RbAuTe (Pmma), negative charge carriers (e⁻) | r2SCAN + spin-orbit coupling (remark: The undoped crystal's own electrons and holes change the coefficient by 10 μV/K or more up to 10¹⁸ per cm³ at 900 K, and the second set's often at heavier doping and lower temperature too. Those values hang on the gap, and on giving electrons and holes the same relaxation time. r2SCAN usually makes a gap too narrow. HSE06 gives these bands a gap of 1.40 eV) | Seebeck coefficient at 900 K and a carrier concentration of 1e+18 cm⁻³: -537 uV/K | Seebeck coefficient at 900 K and a carrier concentration of 1e+19 cm⁻³: -352 uV/K | Seebeck coefficient at 900 K and a carrier concentration of 1e+20 cm⁻³: -166 uV/K
lanthanum bromide (10-11) with a magnesium oxide (100) overlayer | r2SCAN+rVV10 with HSE06 band edges | VBO (film − the substrate): 1.49 eV | CBO (film − the substrate): 3.78 eV
C4H12BKO12Sr (P1) | r2SCAN+rVV10 | pressure derivative of the band gap: -16.3 meV/GPa | calculated change in band gap per unit volumetric strain: 0.65 eV | calculated slope of the minimum direct gap vs. ln(V/V0): 0.65 eV | inverse volume compressibility: 39.9 GPa
Cs2Mg2S3 (C2/m) | r2SCAN+rVV10 | effective hole mass parallel to b: 0.90 mₑ | hole effective mass at 23° from the normal to the ab plane: 16 mₑ | hole effective mass mh* at 2° to the [10−1] axis: 28 mₑ
Ti4Mn2Rh4Au2Al3Ga (Fmm2) | DFT (r2SCAN) | calculated density: 9.214 g/cm³ | mean nearest-neighbour distance: 2.597 angstrom | length of lattice vector a: 8.478 angstrom | unit-cell parameter b: 8.493 angstrom | unit cell dimension c: 12.59 angstrom | avg. distance from Ga to its 13 NNs: 2.781 angstrom
La2PtSn (Amm2) | DFT (r2SCAN) | average net Bader charge per La atom: 1.45 e | average net Bader charge per Pt atom: -1.68 e | average net Bader charge per Sn atom: -1.22 e
wurtzite lithium bromide, 4.5 GPa | DFT (LDA) | cell volume per atom: 20.0 Å³/atom [measured: LiBr (Fm-3m) at ambient pressure: volume = 20.81 Å³/atom (diffraction)]
scheelite-type calcium selenate, interstitial oxygen (O_i) | r2SCAN with HSE06 band edges | zero-phonon line for hole capture in charge state -2: 3.59 eV | reorganization energy for hole capture by the q = -2 defect: 1.50 eV | average phonon energy for hole capture in charge state -2: 38 meV | HR factor S, lower limit (h⁺ capture, charge state -2): 39.8 | classical NMP hole-capture barrier (initial charge state -2): 0.73 eV | peak emission energy Eem for hole capture at charge -2 (if radiative): 2.09 eV
Cu8Hg3AuGe4Te8S8 (Cm) | DFT (r2SCAN) | calculated density: 6.22 g/cm³ | energy relative to competing phases: 88 meV atom⁻¹ | cohesive energy: 3.11 eV atom⁻¹ | density of states at the Fermi level: 0.29 per eV per atom
CuCd(AsO4)(OH) (Pnma) | DFT (r2SCAN) | energy separation to the next valence band of the same spin: 0.03 eV
ZrSnSe4 (C2/m), nanosheet, 2-layer slab | r2SCAN+D3(BJ) | cleavage energy Ecl: 0.32 J m-2
rock-salt ScN (Fm-3m), temperature: 300, bands: hse06, carriers: holes, doping: 19 | AMSET without the carriers' screening of phonons (r2SCAN's bands fitted to HSE06's, with spin-orbit coupling) | AMSET-calculated hole mobility μh at 300 K: 384 cm²/(V s) | AMSET hole mobility along the second-best axis at 300 K: 384 cm²/(V s) | fraction of hole scattering due to polar phonons in the pure crystal at 300 K: 93 % | polar optical phonon scattering rate of holes in the pure crystal at 300 K: 9.4 per ps | AMSET carrier mobility at a p-type doping level of 10¹⁹ cm⁻³ and T = 300 K: 242 cm²/(V s) | σ (p = 10¹⁹ cm⁻³, 300 K, AMSET): 387 S/cm
I-42d ZnGeP2(100) on P2/c YTaO4(001) | r2SCAN+rVV10 | work of separation per unit area: 0.92 J m-2 | shortest interatomic distance across the interface: 1.91 angstrom | interface dipole: 0.15 eV
Ir4PtIn5 (P4/mmm) | DFT (r2SCAN) (remark: metallic, and in good metals electrons carry most of the heat) | K/G: 2.89 | longitudinal acoustic velocity: 4.30 km s⁻¹ | shear-wave speed cs: 2.09 km s⁻¹ | average sound velocity: 2.35 km s⁻¹ | Debye temperature (ΘD): 273 K | lower limit of lattice thermal conductivity: 0.72 W m-1 K-1
TiVB2 (Amm2) | DFT (r2SCAN) | ΔEf: -0.89 eV atom⁻¹
HfRhZn (Cmcm) | DFT (r2SCAN) | ΔEf: -0.74 eV atom⁻¹
Sn5Te6 (C2/m), temperature: 300 | DFT (r2SCAN) | τ_4ph⁻¹/τ_tot⁻¹ for heat-carrying modes (r2SCAN-BTE, T = 300 K): 13.9 % | phonon mean free path at 50% cumulative lattice thermal conductivity at 300 K (BTE, r2SCAN): 10.6 nm
BaPtP (P213) | DFT (r2SCAN) | volume-specific absorption cross-section σ_abs/V of a small sphere in H₂O (400–700 nm): 14 μm²/μm³ | volume-specific absorption cross-section σ_abs/V of a small sphere in H₂O (700–1350 nm): 7.9 μm²/μm³
BaMgSbF (P4/nmm) | DFT (PBEsol) | ΔEf: -1.99 eV atom⁻¹
beta-zirconium chloronitride | r2SCAN + spin-orbit coupling | hole-band spin splitting: 0.00 meV | spin-splitting parameter α of the valence band: 0.00 eV Å | conduction-band spin splitting: 0.00 meV | spin-splitting parameter α of the conduction band: 0.00 eV Å
Sc4Mg3Ag2 (C2/m) | DFT (r2SCAN) | cell volume per atom: 21.8 Å³/atom
amorphous Ge38In16Se46 | r2SCAN with HSE06's shift (remark: a learned potential made the glass) | RI at 1550 nm: 3.929
Rb2Mg5Pb3 (I4/mmm) | DFT (r2SCAN) | Rb-site Vzz: 0.53 ×10²¹ V/m² | Rb quadrupolar asymmetry parameter ηQ: 0.00 | magnitude of the Rb quadrupole coupling constant: 1.70 MHz | highest Rb NQR frequency: 0.850 MHz
Hf5CrSb2 (I4/mcm) | DFT (r2SCAN) | DOS at EF with SOC: 0.62 per eV per atom
YMn2Al (Pmc21) | DFT (r2SCAN) | resistivity–mean free path product along the worst axis: 318 ×10⁻¹⁶ Ω m²
HgCd3Te4 (P-43m), (110) surface, ending in HgCdTe2 over Cd2Te2, from the bulk band edges | r2SCAN+rVV10 | surface ionization potential (IP): 5.43 eV
RhCo2Ni2Al5 (P4/mmm) | hybrid DFT (HSE06) | electronic density of states near the Fermi level (within about 0.2 eV): 0.250 states/eV per atom | spin polarisation near the Fermi level: -0.66 % | largest atomic spin magnetic moment: 1.182 Bohr magnetons
LiCa2Pt4Ge3 (P-4m2) | DFT (r2SCAN) | reflectance trough wavelength: 400 nm | reflectance at the local minimum of the reflection spectrum: 36 %
La2Pt3Si (Pmm2) | r2SCAN+rVV10 | cell volume per atom: 22.1 Å³/atom
Mg4Se3S (Pm-3m) | DFT (r2SCAN) | elastic shear modulus: 48.8 GPa | elastic modulus: 118 GPa | Poisson's ratio σ: 0.21 | calculated density: 3.84 g/cm³ | inverse volume compressibility: 69.1 GPa | universal elastic anisotropy (AU): 0.02
TaZnAl2 (I-4m2) | DFT (PBEsol) | resistivity ρ at 300 K: 14.0 μΩ cm
LaCo2AsN (Cmcm), (001) surface, ending in half a plane of LaAs over Co | DFT (r2SCAN) | γ_surf: 1.29 J m-2